Simulation summary

Crystal & Space group & Case & Theory & Remark & Result & lab value \\
\hline
Cs2Ag2SrBr6 & C2/m & - & r2SCAN+rVV10 & - & electron DOS effective mass 0.40 m0; N_c at 300 K 6.3e+18 cm⁻³; splitting between the lowest and second-lowest conduction bands 1.39 eV; hole effective mass 1.4 m0; hole density-of-states effective mass 1.7 m0; effective density of states at the valence band edge at 300 K 5.7e+19 cm⁻³ & - \\
Ba6Ni5O15 & R32 & at 9 GPa & BEEF-vdW & doubtful: the gap is so narrow that the bands may be crossed or inverted & calculated energy gap 0.11 eV & - \\
triclinic CdAuS₂ & P1̄ & - & DFT-r2SCAN & - & K_0 51 GPa & - \\
rhombohedral Gd₂(C₃H₂O₆)₃·6H₂O & R32 & - & r2SCAN+rVV10 shifted to the HSE06 gap & - & long-wavelength refractive index 1.55; ε_∞ 2.41; n(589 nm) 1.57; birefringence in the long-wavelength limit 0.039; Δn at 589 nm 0.041; Abbe no. 61 & - \\
trigonal Hf₂Zr₄Pb₂SnC₄ & P3m1 & - & DFT-r2SCAN & - & ΔH_f -0.82 eV/atom & - \\
monoclinic Sc₆AsSe₅ & C2/m & - & DFT-r2SCAN & - & width of the energy range where the principal components of Re ε differ in sign 0.00 eV; interband ε_2 averaged over 800–2500 nm 16 & - \\
tetragonal TiNi₄Al₅ & P4/mmm & - & DFT (LDA) & - & electronic density of states near the Fermi level (within about 0.2 eV) 0.493 states/eV per atom & - \\
monoclinic Bi₂O₅ & C2/c & - & DFT-r2SCAN & - & ρ 8.722 g/cm^3; average nearest-neighbor distance 2.082 angstrom; unit cell dimension a 13.50 angstrom; lattice parameter b 5.038 angstrom; lattice parameter c 5.764 angstrom; lattice angle β of the conventional cell 104.6 degrees & - \\
monoclinic Mo₂S₂SeTe & Cm & +2% biaxial strain in the (100) plane & HSE06+D3(BJ) & without LO-TO splitting & ω_max(Γ) 451 cm^-1 & - \\
orthorhombic HoCoGe₃ & Cmmm & - & DFT-r2SCAN & 4f moments left out & net magnetization 0.00 Bohr magnetons per atom & - \\
cubic Cu₂MoO₄ & Fd3̄m & - & DFT-r2SCAN & - & ω_LO,max 748 cm^-1 & - \\
tetragonal V₂PdAg & P4/mmm & - & DFT-r2SCAN & - & K_0 185 GPa & - \\
C18Br6 & Fdd2 & at 4.5 GPa & r2SCAN+D3(BJ)-ATM & - & calculated smallest direct gap 1.374 eV & - \\
cubic pyrochlore Cd₂Re₂O₇ & - & - & vdW-DF2 & - & volume 13.3 A^3/atom & volume = 12.13 Å³/atom (diffraction) \\
GeS & Cmcm & - & r2SCAN+rVV10 & - & ρ 4.33 g/cm^3; energy relative to competing phases 88 meV per atom; cohesive energy (E_coh) 3.78 eV/atom & GeS (Pnma): cohesive energy = 715 kJ/mol (heats of formation); GeS (amorphous): density = 3.31 g/cm³ (red-brown form, specific gravity) \\
tetragonal Au₅Ni & P4/mmm & - & PBEsol+DMFT & - & largest persistent d-electron local moment in the paramagnet 0.358 μ_B; largest unscreened (instantaneous) d-shell local moment 1.000 μ_B; quasiparticle mass renormalisation 1.704 & - \\
hexagonal Hf₆FeSn₂ & P6̄2m & - & DFT-r2SCAN & metallic, and in good metals electrons carry most of the heat & Pugh's ductility index (B/G) 2.01; speed of longitudinal sound waves 4.11 km/s; transverse speed of sound 2.25 km/s; average elastic wave velocity v_m 2.50 km/s; Debye temperature T_D 272 K; minimum lattice thermal conductivity 0.64 W/m-K & - \\
orthorhombic Sr₃Ga₄Sn₄ & Immm & - & DFT-r2SCAN & - & optical dielectric constant (real part, 633 nm) 7.4; imaginary permittivity ε″ at 633 nm 21 & - \\
monoclinic BaMgCoF₆ & C2/c & - & r2SCAN+U & - & distance to the convex hull 30 meV per atom; ρ 4.04 g/cm^3 & - \\
LaRuC2 & Amm2 & - & DFT-r2SCAN & - & 2p-projected electron count per C site in the occupied bands 3.1; band center ε_2p − E_F of occupied C states -5.08 eV & - \\
monoclinic Ag₂ZnIn₂S₅ & Cm & S monovacancy (V_S), site 2a at 0.71 0 0.47 & r2SCAN with HSE06 band edges & - & unpaired-electron count n_unp at a net charge of +2 0.00; unpaired-electron count n_unp at a net charge of 0 0.00; unpaired-electron count n_unp at a net charge of -1 1 & - \\
orthorhombic Hf₃Ge₂P & Immm & - & DFT-r2SCAN & - & absorption cross section per unit volume of a small sphere in water from 400 to 700 nm 11 μm²/μm³; absorption cross section per unit volume of a small sphere in water from 700 to 1350 nm 6.8 μm²/μm³ & - \\
tetragonal BaNi₂P₂ & I4/mmm & - & DFT-r2SCAN & - & net magnetization 0.00 Bohr magnetons per atom & - \\
trigonal LaIr₂O₆ & P3̄1m & - & DFT-r2SCAN & - & volume 13.6 A^3/atom & - \\